Calculated properties

| formula | symmetry | case | method | remark | result | measured |
|---|---|---|---|---|---|---|
| CuRuTi2 | P4mm | - | PET-OMat-S (machine-learned potential) | - | V/N 14.6 Å³ per atom | - |
| KTcS4 | I41/a | - | LAK | doubtful: it includes the strain energy of another functional's geometry | formation enthalpy -0.67 eV/atom | - |
| SrTi2SnO6 | R3m | - | DD-r2SCANH with spin-orbit coupling | - | smallest vertical gap relative to the band gap Eg, both from DD-r2SCANH 0.19 eV | - |
| CuMn12Cl26 | P-1 | - | r2SCAN+U | the magnetic order is undecided | maximum local magnetic moment 4.50 μ_B | - |
| ordered AlP0.5As0.5 | P3m1 | -2.4% biaxial strain in the (11-20) plane | DFT-HSE06 | - | computed band gap 1.89 eV | - |
| rhombohedral LaAlO3 | R-3c | +1% biaxial strain in the (0001) plane | DFT-PBEsol | - | E_strained − E_unstrained 2.853 meV atom⁻¹; mean biaxial stress (tension positive) 4.262 GPa | - |
| Heusler HfPd2Al | Fm-3m | - | DFT-PBEsol | - | V/N 16.0 Å³ per atom | - |
| Zn3CuNaTe4 | P63mc | - | HSE06+D3 | - | computed Eg^dir 2.06 eV; density ρ 5.84 g/cc | - |
| delta′-niobium nitride | P63/mmc | -1% biaxial strain in the (0001) plane | DFT-PBE | - | lowest zone-centre optic mode frequency (negative when imaginary) 176.1 1/cm | - |
| BiSbSTe2 | R3m | sheet, 3 layers | PET-MAD-S 1.6+D3(BJ) (machine-learned potential) | - | energy of cleavage 0.41 J/m² | - |
| GaBP2 | P-4m2 | - | DFT-PBEsol | - | bulk modulus 117 GPa | - |
| LaBr4O4Cl | P-1 | - | PBEsol, on the structure from r2SCAN+rVV10, of the electrons alone, at long wavelengths | - | PBEsol refractive index 2.180; PBEsol-calculated refractive-index anisotropy Δn 0.909 | - |
| Mo2PbSrO8 | I-4 | - | DFT (LDA) | - | computed band gap 2.71 eV | - |
| yttrium orthoferrite (YFeO3) | R3c | - | r2SCAN+U | - | formation enthalpy -2.82 eV/atom | - |
| Na3BN2 | C2/m | - | DFT-r2SCAN | - | V/N 13.7 Å³ per atom | Na3BN2 (P21/c): volume 13.87 Å³/atom (diffraction) |
| ordered LiI0.75Br0.25 | I-42m | - | DFT-PBE | - | density ρ 3.24 g/cc; E_hull (compound itself excluded from the hull) 6 meV atom⁻¹; E_coh per atom 2.79 eV/atom | - |